Formula; Symmetry; System; Theory; Remark; Result; lab value
Co2Fe7; P-3m1, No. 164; -; r2SCAN+DMFT at 600 K with a fixed double counting, paramagnetic; -; "paramagnet's gap by DMFT 0.0 eV; largest instantaneous local moment along one axis by DMFT 2.48 μB; paramagnet's largest lasting local moment along one axis by DMFT 2.07 μB"; -
NbBa2O4; I4/mmm, No. 139; double counting: following, bands: pbesol, kelvin: 600; PBEsol+DMFT at 600 K with no U on the anions, paramagnetic; -; "paramagnet's gap by DMFT 0.0 eV; mass enhancement by DMFT 1.22; electronic heat capacity coefficient γ by DMFT, per formula unit 7.4 mJ/(mol K²); paramagnet's largest lasting local moment along one axis by DMFT 0.24 μB; largest instantaneous local moment along one axis by DMFT 1.551 μB"; -
Zn2Ti3N; P4132, No. 213; -; r2SCAN+DMFT at 600 K with a fixed double counting, paramagnetic; -; "paramagnet's gap by DMFT 0.0 eV; mass enhancement by DMFT 1.29"; -
Co2Ni; Fd-3m; j: 0.0, double counting: fixed, bands: pbesol, kelvin: 600; PBEsol+DMFT at 600 K with J = 0 eV and a fixed double counting, paramagnetic; -; "paramagnet's gap by DMFT 0.0 eV; mass enhancement by DMFT 1.88; electronic heat capacity coefficient γ by DMFT, per formula unit 63.6 mJ/(mol K²); paramagnet's largest lasting local moment along one axis by DMFT 0.39 μB; largest instantaneous local moment along one axis by DMFT 1.32 μB"; -
Ti2Co3RhSn2; Pn-3m; double counting: fixed, bands: r2scan, kelvin: 600; r2SCAN+DMFT at 600 K with a fixed double counting, paramagnetic; -; "paramagnet's gap by DMFT 0.0 eV; paramagnet's largest lasting local moment along one axis by DMFT 0.58 μB; largest instantaneous local moment along one axis by DMFT 1.54 μB"; -
Ti4Co2Pd3Sn4; P42/nmc; double counting: fixed, bands: r2scan, kelvin: 600; r2SCAN+DMFT at 600 K with a fixed double counting, paramagnetic; -; "paramagnet's gap by DMFT 0.0 eV; paramagnet's largest lasting local moment along one axis by DMFT 0.49 μB; largest instantaneous local moment along one axis by DMFT 1.59 μB"; -
In2CoLa6; C2/m, No. 12; -; r2SCAN+DMFT at 600 K with a fixed double counting, paramagnetic; -; "paramagnet's gap by DMFT 0.0 eV; mass enhancement by DMFT 1.01; electronic heat capacity coefficient γ by DMFT, per formula unit 16.1 mJ/(mol K²); instantaneous local moment by DMFT 1.372 μB; lasting local moment by DMFT 0.02 μB"; -
CoMn3Pr2Ge4; P-4m2, No. 115; double counting: fixed, kelvin: 600; r2SCAN+DMFT at 600 K with a fixed double counting, paramagnetic; "4f levels left out; 4f moments left out"; "paramagnet's gap by DMFT 0.0 eV; paramagnet's largest lasting local moment along one axis by DMFT 3.23 μB; largest instantaneous local moment along one axis by DMFT 3.47 μB"; -
D019 Fe3Sn; P63/mmc; double counting: fixed, bands: pbesol, kelvin: 600; PBEsol+DMFT at 600 K with a fixed double counting, paramagnetic; -; "paramagnet's gap by DMFT 0.0 eV; mass enhancement by DMFT 5.05; electronic heat capacity coefficient γ by DMFT, per formula unit 180.0 mJ/(mol K²); paramagnet's largest lasting local moment along one axis by DMFT 1.87 μB; largest instantaneous local moment along one axis by DMFT 2.37 μB"; -
CuNi2Li6N3; P-3m1, No. 164; double counting: fixed, bands: r2scan, kelvin: 300; r2SCAN+DMFT at 300 K with a fixed double counting, paramagnetic; -; "paramagnet's gap by DMFT 0.0 eV; paramagnet's largest lasting local moment along one axis by DMFT 0.29 μB; largest instantaneous local moment along one axis by DMFT 1.07 μB"; -
TiMo3Mn2B4; Amm2; -; PBEsol+DMFT at 600 K with a fixed double counting, paramagnetic; -; "paramagnet's gap by DMFT 0.0 eV; largest instantaneous local moment along one axis by DMFT 2.48 μB; paramagnet's largest lasting local moment along one axis by DMFT 1.70 μB"; -
Mn2NbB4; Immm, No. 71; -; PBEsol+DMFT at 600 K with a fixed double counting, paramagnetic; -; "paramagnet's gap by DMFT 0.0 eV; largest instantaneous local moment along one axis by DMFT 2.49 μB; lasting local moment by DMFT 1.73 μB"; -
half-Heusler NiMnAs; -; double counting: fixed, kelvin: 600; PBEsol+DMFT at 600 K with a fixed double counting, paramagnetic; -; "paramagnet's gap by DMFT 0.0 eV; paramagnet's largest lasting local moment along one axis by DMFT 3.70 μB; largest instantaneous local moment along one axis by DMFT 3.83 μB"; -
Pd16Ni2B3; C2/m, No. 12; double counting: fixed, bands: pbesol, kelvin: 600; PBEsol+DMFT at 600 K with a fixed double counting, paramagnetic; -; "paramagnet's gap by DMFT 0.0 eV; paramagnet's largest lasting local moment along one axis by DMFT 0.72 μB; largest instantaneous local moment along one axis by DMFT 1.08 μB"; -
TiCa3N3; Cmcm, No. 63; -; PBEsol+DMFT at 600 K with a fixed double counting, paramagnetic; -; "paramagnet's gap by DMFT 0.0 eV; mass enhancement by DMFT 1.41; electronic heat capacity coefficient γ by DMFT, per formula unit 4.6 mJ/(mol K²); largest instantaneous local moment along one axis by DMFT 1.49 μB; paramagnet's largest lasting local moment along one axis by DMFT 0.27 μB"; -
Pd5Ni; P-3m1, No. 164; double counting: fixed, bands: pbesol, kelvin: 600; PBEsol+DMFT at 600 K with a fixed double counting, paramagnetic; -; "paramagnet's gap by DMFT 0.0 eV; mass enhancement by DMFT 1.50; electronic heat capacity coefficient γ by DMFT, per formula unit 50.3 mJ/(mol K²); paramagnet's largest lasting local moment along one axis by DMFT 0.67 μB; largest instantaneous local moment along one axis by DMFT 1.09 μB"; -
zinc-blende FeN; F-43m; double counting: fixed, bands: r2scan, kelvin: 600; r2SCAN+DMFT at 600 K with a fixed double counting, paramagnetic; -; "paramagnet's gap by DMFT 0.0 eV; mass enhancement by DMFT 1.26; electronic heat capacity coefficient γ by DMFT, per formula unit 3.2 mJ/(mol K²); paramagnet's largest lasting local moment along one axis by DMFT 0.13 μB; largest instantaneous local moment along one axis by DMFT 1.66 μB"; -
Fe5SiB2; I4/mcm; -; r2SCAN+DMFT at 600 K with a fixed double counting, paramagnetic; -; "paramagnet's gap by DMFT 0.0 eV; largest instantaneous local moment along one axis by DMFT 1.86 μB; paramagnet's largest lasting local moment along one axis by DMFT 0.76 μB"; band gap = 0 eV (metallic, no gap)
Cr3Ti3GeSiSb; P-6, No. 174; double counting: fixed, bands: pbesol, kelvin: 600; PBEsol+DMFT at 600 K with a fixed double counting, paramagnetic; -; "paramagnet's gap by DMFT 0.0 eV; mass enhancement by DMFT 2.76; electronic heat capacity coefficient γ by DMFT, per formula unit 102.7 mJ/(mol K²); lasting local moment by DMFT 1.72 μB; instantaneous local moment by DMFT 2.63 μB"; -